DFT results

We ran r2SCAN on bismuth oxyselenide [#139] and found that its V/N is 18.7 Å³/atom. As measured, it has a volume of 18.49 Å³/atom (diffraction).
When Au2AgSn [Fm-3m] is calculated with r2SCAN, the bare Drude plasma energy is 5.97 eV, the position of the lowest plasmon resonance is 10.90 eV, the plasmonic quality factor −ε$_{1}$/ε$_{2}$ at 633 nm is 0.37, the solar absorptance at zero transmittance is 29 %, the light transmittance τ$_{v}$ of a 10 nm layer is 12 % and the absorptive part ε$_{2}$ of the interband dielectric function averaged from 800 to 2500 nm is 38.
We ran PBEsol+DMFT at 600 K with a fixed double counting, paramagnetic on Pd$_{14}$FeHf$_{5}$ [#83] (double counting: fixed, bands: pbesol, kelvin: 600) and found that its DMFT bandgap E$_{g}$ in the PM phase is 0.0 eV, its effective mass enhancement from dynamical mean-field theory is 3.04, its coefficient of the T-linear electronic heat capacity per formula unit in DMFT is 100.5 mJ/(mol K²), its largest long-time local moment (z component, paramagnetic DMFT) is 1.56 μB and its largest unscreened (instantaneous) local moment along one axis within DMFT is 2.12 μB.
When AsTeS$_{3}$ [#14] is calculated with r²SCAN+rVV10 shifted to the HSE06 gap, the computed absorption onset relative to the band gap is 0.04 eV, the photon energy at which the direct absorption coefficient reaches 10 μm⁻¹ is 0.92 eV, the direct contribution to the absorption coefficient at 589 nm is 19 per μm and the η$_{max}$ of an ideal 0.5 μm thick solar cell (direct transitions only) is 10.9 %.
We ran r²SCAN with HSE06 band edges on P-site Si in cadmium diphosphide [#98] (in the growth regime where the defect forms most readily) and found that its formation energy E$_{f}$ of the defect with charge +1 for a Fermi level at the top of the valence band is 1.85 eV and its formation energy E$_{f}$ of the defect with charge -1 for a Fermi level at the top of the valence band is 2.23 eV.
When Sr2CaGa2Ge2 [Immm] is calculated with r2SCAN, the principal component of the electric field gradient at the strontium site is -1.14 ×10²¹ V/m², the asymmetry parameter η of the Sr EFG tensor is 0.75, the Sr quadrupolar coupling magnitude is 8.43 MHz, the maximum strontium nuclear quadrupole resonance (NQR) frequency is 1.34 MHz, the principal component of the electric field gradient at the calcium site is -1.28 ×10²¹ V/m² and the asymmetry parameter η of the Ca EFG tensor is 0.35.
We ran r²SCAN+U on the (10-1) surface plane of double perovskite WMnCa$_{2}$O$_{6}$ (top layer O, then O, O and Ca) and found that its surface energy γ is 1.14 J/m².
When Hf4C2AsS [P-6m2] (+1% uniaxial strain along [0001]) is calculated with LDA, the density of states within about 0.2 eV of the Fermi energy is 0.338 states/eV per atom.
When Cr4ZrSe8 [P-3m1] (+0.75% biaxial strain in the (0001) plane) is calculated with OFR2, the net magnetic moment μ is 0.87 μB/atom.
We ran r2SCAN on VNbN$_{2}$ [#25] ((2,2) superlattice) (remark: doubtful) and found that its intrinsic resistivity at 300 K is 50.7 μΩ-cm.
When SnGeSiO$_{6}$ [#149] is calculated with r2SCAN, the powder d$_{eff}$ is 0.27 pm/V, the maximum SHG coefficient d for parallel pump and harmonic polarizations is 0.39 pm/V and the Miller's ratio is 0.012 pm/V.
We ran r2SCAN on olivine-type calcium orthogermanate (at a temperature of 600 K) and found that its κ$_{lat}$ is 3.6 W/(m K), its k$_{L}$ (no isotope scattering) is 3.6 W/(m K), its κ$_{L}$ at 100 nm grain size is 2.8 W/(m K), its lattice heat diffusivity is 1.3 mm²/s, its volumetric heat capacity at constant volume is 2.66 MJ/(m³ K) and its anharmonic phonon line width in % of frequency (heat-capacity-weighted average) is 3.5.
We ran r2SCAN on CaSr$_{6}$Ba$_{10}$ [#162] and found that its Ba 5d partial density of states at the Fermi level per eV per Ba atom is 1.04, its Sr 4d partial density of states at the Fermi level per eV per Sr atom is 0.73 and its Ca 3d partial density of states at the Fermi level per eV per Ca atom is 0.46.
We ran HSE06 on kesterite copper zinc tin sulfide (+1.6% equibiaxial strain in (110)) and found that its V/N is 20.6 Å³/atom. Experimentally, unstrained Cu2ZnSnS4 (I-4) has a volume of 20.02 Å³/atom (293 K, diffraction).
When θ-CuAl$_{2}$ is calculated with r²SCAN+D3(BJ) (remark: doubtful: it includes the strain energy of another functional's geometry), the formation energy is -0.15 eV per atom. Measurements on it find a formation enthalpy of -9.75 kcal/mol (298 K).
We ran r2SCAN on AlGa$_{2}$Pd [#63] and found that its 4d-projected electron count per Pd site in the occupied bands is 9.2, its E$_{F}$-referenced center of mass of the occupied Pd 4d partial DOS is -4.43 eV, its 4s-projected electron count per Ga site in the occupied bands is 1.1, its E$_{F}$-referenced center of mass of the occupied Ga 4s partial DOS is -6.70 eV, its 4p-projected electron count per Ga site in the occupied bands is 2.1 and its E$_{F}$-referenced center of mass of the occupied Ga 4p partial DOS is -4.04 eV.
When CaScAg2Ge2 [P-3m1] is calculated with r2SCAN, the formation energy is -0.50 eV per atom.
We ran r2SCAN on Pd$_{2}$BaP$_{2}$ [#123] and found that its principal component of the electric field gradient at the barium site is -5.85 ×10²¹ V/m², its asymmetry parameter η of the Ba EFG tensor is 0.00, its Ba quadrupolar coupling magnitude is 33.4 MHz, its maximum barium nuclear quadrupole resonance (NQR) frequency is 16.7 MHz, its principal component of the electric field gradient at the phosphorus site is 3.75 ×10²¹ V/m² and its asymmetry parameter η of the P EFG tensor is 0.00.
We ran r2SCAN on SrPt4Ga2 [P42/mnm] and found that its resistivity × MFP, worst axis is 26.0 ×10⁻¹⁶ Ω m².
We ran r²SCAN+rVV10 with HSE06 band edges on Im-3m Ta(110) deposited on R-3m CaGa$_{2}$As$_{2}$(11-20), coincidence cell 2 (remark: this method failed a lab check: a barrier's change between two metals on one substrate) and found that its Schottky barrier to the conduction band is 0.713 eV and its Schottky barrier to the valence band is -0.310 eV.
We ran r²SCAN with HSE06 band edges on Si-site Al in silicon carbide [#156] (Wyckoff position 1b at (1/3, 2/3, 0.2), growth conditions that minimize the defect formation energy) (remark: further charges may be stable) and found that its formation energy E$_{f}$ of the defect with charge 0 for a Fermi level at the top of the valence band is 1.77 eV and its formation energy E$_{f}$ of the defect with charge -1 for a Fermi level at the top of the valence band is 2.10 eV.
When a neutral Zn-site vacancy (site 4 of 6) in Zn$_{3}$SSe$_{2}$ [#156] (36-atom supercell) is calculated with DD-PBE0 (remark: doubtful: the k-mesh, or the interpolation on it, may be too coarse), the computed width of the largest electronic gap close to E$_{F}$ is 2.225 eV, the net spin magnetisation per cell is 0.500 μB and the largest atomic spin magnetic moment is 0.061 μB.
When F-43m SiC(110) grown on Fm-3m K$_{2}$Se(110), coincidence cell 4 is calculated with r²SCAN+rVV10, the ideal work of separation (W$_{sep}$) is 0.696 J/m², the minimum interfacial distance is 2.34 angstrom and the potential step due to the interface dipole is 2.06 eV.
When Ag$_{4}$CaSrS$_{4}$ [#12] is calculated with PBEsol, the frequency of the lowest Γ-point optical mode (negative values denote imaginary frequencies) is 44.74 cm^-1.